Computed values

According to r²SCAN, BaNi2Zn3 (Cmcm) (+3.38% shear strain between [001] and [010]) has a D(E) averaged from about 0.4 eV below to about 0.4 eV above EF of 0.548 states/eV per atom, a strain energy per atom of 2.914 meV/atom and a shear stress σs of 1.550 GPa.
According to GAM, the (010) facet of orthorhombic rubidium niobium sulfide RbNbS3 (Cmc2_1, No. 36) (thickness t = 12.1 Å) has a surface electron affinity (EA) of 4.53 eV.
At the r²SCAN level, trigonal CaBe8C3N2 (P-3m1, No. 164) shows a shear modulus of 197 GPa and a tensile modulus of 440 GPa.
According to r2SCAN, intrinsic part, bands filled at 300 K, ScTa4C4 (I4/m) has a r²SCAN intrinsic SHC for a spin current polarized along its flow direction of 302 ħ/e S/cm and an intrinsic spin Hall conductivity calculated with r²SCAN of -540 ħ/e S/cm.
According to r2SCAN+rVV10, Ag2TeSe (Cm) has a principal EFG component Vzz at the Te site of 67.6 ×10²¹ V/m², a quadrupole asymmetry parameter for tellurium of 0.12, a principal EFG component Vzz at the Se site of 33.5 ×10²¹ V/m² and a quadrupole asymmetry parameter for selenium of 0.06.
At the r2SCAN+rVV10 level, trigonal cesium lead cadmium chloride Cs3Pb2CdCl9 (P-3m1, No. 164) shows a conduction-band density-of-states effective mass of 0.40 m0, a Nc at 300 K of 6.4e+18 cm⁻³, an energy separation between the two lowest conduction bands of 0.95 eV, a mh of 0.72 m0, an effective hole mass for density of states calculations of 2.8 m0 and an effective density of states for holes at T = 300 K of 1.2e+20 cm⁻³.
At the r2SCAN+rVV10 level, trigonal V2Pt2Se5Te3 (P3m1, No. 156) (lattice parameters set to Ta2Pt2Se5Te3 values) (remark: doubtful: the average over energy may be far from the value at the Fermi level itself, and can even change the other way) shows a D(E) averaged from about 0.4 eV below to about 0.4 eV above EF of 0.431 states/eV per atom.
At the HSE level, monoclinic silver chromium zirconium sulfide Ag2CrZr2S6 (P2/c, No. 13) shows a computed Eg of 0.00 eV.
According to r²SCAN, orthorhombic yttrium gallium sulfide Y3GaS6 (Cmc2_1, No. 36) has a shear modulus of 33 GPa and a tensile modulus of 85 GPa.
At the r2SCAN+rVV10 with HSE06 band edges level, Sb on the Bi site in monoclinic BiSb3Se6 (P2_1/m, No. 11) (defect formation energy minimized over growth conditions) shows a formation energy (charge 0, Fermi level at VBM) of 0.02 eV and a formation energy (charge -2, Fermi level at VBM) of 2.21 eV.
According to r²SCAN, TaNi3Pt4 (I4/mmm) has a formation energy per atom of -0.40 eV/atom.
According to Meep, on r2SCAN, Ni2Se3 (P-31c) has a wire-grid polarizer extinction ratio at 365 nm of 18.5 dB and an optical transmission through the wire-grid polarizer (WGP) at 365 nm of 63 %.
According to r²SCAN, orthorhombic yttrium indium germanide Y4InGe3 (Pmm2, No. 25) has an absorptive part ε2 of the interband dielectric function averaged from 800 to 2500 nm of 19.
At the HSE level, Hf2MnAu (P4/mmm) shows a lowest zone-centre optic mode frequency (negative when imaginary) of 86.33 cm⁻¹.
According to SevenNet-l3i5 (machine-learned potential), rhombohedral yttrium scandium aluminum oxide Y2ScAlO6 (R-3, No. 148) has a bulk modulus K of 141 GPa.
At the r2SCAN+rVV10 level, CsOsOBr4 (C2/m) shows an E_hull of 53 meV/atom, an E_coh of 3.52 eV/atom and a D_calc of 5.71 g/cm3.
According to r2SCAN+rVV10 with HSE06 band edges, P3121 GeO2(10-10) on Pca21 Bi2MoO6(120) has a valence band lineup (film measured from the substrate) of -1.02 eV and a conduction band lineup (film measured from the substrate) of 1.37 eV.
At the GGA-PBEsol level, CaC2-type yttrium dicarbide (-1% uniaxial strain parallel to [110]) shows a computed Eg of 0.00 eV. Experiment gives unstrained YC2 (I4/mmm) a band gap of 0 eV (a metal, no gap).
At the r²SCAN level, monoclinic Sc-Zn-Al compound Sc2ZnAl2 (C2/m, No. 12) shows a shear modulus of 43.1 GPa, a tensile modulus of 110 GPa, a Poisson's ratio ν of 0.27, a D_calc of 3.64 g/cm3, a B of 77.8 GPa and a universal anisotropy index A^U of 2.3.
At the r2SCAN+rVV10 level, the (001) facet of orthorhombic cesium tetrabromozincate (Cs2ZnBr4) (Pnma, No. 62) (Cs-terminated, with 2 Br beneath, from the bulk band edges) shows an E_vac − E_VBM of 6.18 eV.
At the r2SCAN+U level, andradite (Ca3Fe2Si3O12) shows a per-atom electron population of the occupied Fe(3d) states of 5.6, an occupied Fe 3d band centre relative to the VBM of -5.60 eV, a per-atom electron population of the occupied Si(3p) states of 0.9, an occupied Si 3p band centre relative to the VBM of -4.10 eV, a per-atom electron population of the occupied O(2p) states of 5.2 and an occupied O 2p band centre relative to the VBM of -2.52 eV.
At the r²SCAN level, beta-Ni3Sb (Fm-3m) shows an ωp of 6.44 eV, a vF,rms of 5.74 ×10⁵ m/s and a bulk resistivity × electron mean free path of 6.83 ×10⁻¹⁶ Ω m².
At the GGA-PBEsol level, Rh at the Ir position (site 2 of 3) in orthorhombic V-Ir compound V3Ir5 (Amm2, No. 38) (1 out of 20) shows a substitution energy of 0.15 eV.
According to r2SCAN+rVV10 with HSE06 band edges, Mg on the Sn site in monoclinic Mg2Sn2As3P (C2, No. 5) (defect formation energy minimized over growth conditions) (remark: further charges may be stable) has a formation energy with the Fermi level at midgap of 1.64 eV.